With MACE-MPA-0 (machine-learned potential), we obtain for FeCoNi2 in Pmmm, #47 a bulk modulus of 202 GPa.

Experimentally, unstrained GeO2 (argutite, P42/mnm) has a bulk modulus of 258 GPa (isothermal). With PBEsol, we obtain for rutile GeO2 in P42/mnm (-0.75% biaxial strain in the (001) plane) a bulk modulus of 244 GPa.

Calculations on TaNb3C4 in Pm-3m with PET-OMat-S (machine-learned potential) yield a bulk modulus of 291 GPa.

Calculations on Ga4P3N in P-43m, #215 with PBEsol yield a bulk modulus of 99 GPa.

Experimentally, Cu (Fm-3m) has a bulk modulus of 137.8 GPa. Calculations on copper in Fm-3m, #225 with EAM (force field) yield a bulk modulus of 139 GPa.

With PET-OMAD-S (machine-learned potential), we obtain for K2HF in P4/mmm a bulk modulus of 21 GPa.

With PBEsol, we obtain for ordered Zr0.75Ti0.25O2 in C222, #21 a bulk modulus of 185 GPa.

Calculations on HfNbNi6 in P-6m2, #187 with r2SCAN yield a bulk modulus of 216 GPa.

With r2SCAN, we obtain for YAuGe in P-6m2, #187 a bulk modulus of 101 GPa.

In the lab, Ta0.5W0.5B (alloy, Cmcm) shows a bulk modulus of 337 GPa (radial X-ray diffraction in a diamond-anvil cell). Calculations on TaWB2 in Amm2 with r2SCAN yield a bulk modulus of 330 GPa.

In experiments on Mo (Im-3m), the bulk modulus is 272.5 GPa (300 K). With PBEsol, we obtain for molybdenum in Im-3m, #229 a bulk modulus of 280 GPa.

With PBE, we obtain for Dy2PdPt3In2 in P-4m2, #115 a bulk modulus of 120 GPa.

With PBEsol, we obtain for CaGa in Cmcm a bulk modulus of 40 GPa.

Experiment gives unstrained ZnS (P63mc) a bulk modulus of 76.4 GPa (single crystal). Calculations on hexagonal zinc(II) sulfide ((0001) in-plane biaxial strain of +1%) with PBEsol yield a bulk modulus of 75 GPa.

Calculations on ThCu2 in P6/mmm, #191 with r2SCAN yield a bulk modulus of 102 GPa.

With PET-OMAD-S (machine-learned potential), we obtain for B2 ScCu in Pm-3m, #221 a bulk modulus of 90 GPa.